Computed values

Crystal  Space group  Case  experimental value  Method  Remark  Result
zinc-blende CdS  #216  +1.5% biaxial strain parallel to (001)  -  PET-OMAD-S (machine-learned potential)  -  strain energy per atom 1.491 meV atom⁻¹; mean in-plane stress σ∥ (positive = tensile) 0.650 GPa
BiInO4  #65  temperature: 300  -  Boltzmann equation in PET-MAD, on a structure that the potential relaxed and DFT didn't  -  isotropic average of the lattice thermal conductivity κl at 300 K from MLP-based BTE calculations 18.71 W/(m K); largest principal value of the lattice thermal conductivity tensor at 300 K (machine learning interatomic potential, phonon BTE) 26.01 W/(m K); lowest directional lattice thermal conductivity at 300 K from the Boltzmann transport equation with a machine-learning interatomic potential 11.78 W/(m K); κph anisotropy ratio (max/min, 300 K, MLFF + BTE) 2.21; Tr(κL)/3 of the isotope-pure crystal at 300 K from the phonon Boltzmann equation with an ML interatomic potential 18.74 W/(m K); MLIP-BTE average phonon linewidth normalized by frequency at 300 K 1.2 %
TiSi2C3  #156  -1.5% biaxial strain parallel to (0001)  -  PBEsol  without LO-TO splitting  highest Γ-point phonon frequency 831 1/cm
LuOCl  P4/nmm  -  -  HSE06  -  net magnetic moment μ 0.00 μ_B/atom
AlGa2N3  #36  -  AlGa2N3 (alloy, P63mc): band gap 4.09 eV (film, photoluminescence peak)  HSE06@PBE  -  computed Eg 4.01 eV
K2NaInP2  #72  -  -  vdW-DF3-opt2  -  enthalpy of formation -0.47 eV/atom
ZnTe  #136  -  ZnTe (F-43m): formation enthalpy -28.5 kcal/mol, or -0.618 eV/atom (298 K)  r²SCAN+rVV10  -  enthalpy of formation -0.47 eV/atom
Mn2Zn4As2Te3  #119  double counting: following, kelvin: 600  -  PBEsol+DMFT at 600 K, paramagnetic  -  paramagnetic DMFT band gap 0.5 eV; DMFT long-time local moment along one axis in the paramagnetic state, maximum over sites 4.6 μB; largest DMFT instantaneous on-site magnetic moment (z component) 4.66 μB